Calculated properties

r2SCAN+rVV10 predicts that massicot (PbO) has a distance to the convex hull of 0.0 meV per atom, a cohesion energy of 4.24 eV per atom, a crystallographic density Dx of 9.64 g/cm^3 and a formation energy with SOC of -1.150 eV per atom. As measured, it has a cohesive energy of 3.4134 eV per atom (yellow, 0 K), a density of 9.6 g/cm³ (β, orthorhombic (massicot)) and a formation enthalpy of -217.3 kJ/mol, or -1.126 eV per atom (at 298 K). r2SCAN predicts that BaCaPtGa [Amm2] has a Ca quadrupolar coupling magnitude of 2.86 MHz, a highest ν_NQR(Ca) of 0.567 MHz, an electric field gradient Vzz at Ga of 7.37 ×10²¹ V/m², an EFG asymmetry parameter η at the Ga site of 0.75, a Ga quadrupolar coupling magnitude of 30.5 MHz and a highest ν_NQR(Ga) of 16.6 MHz.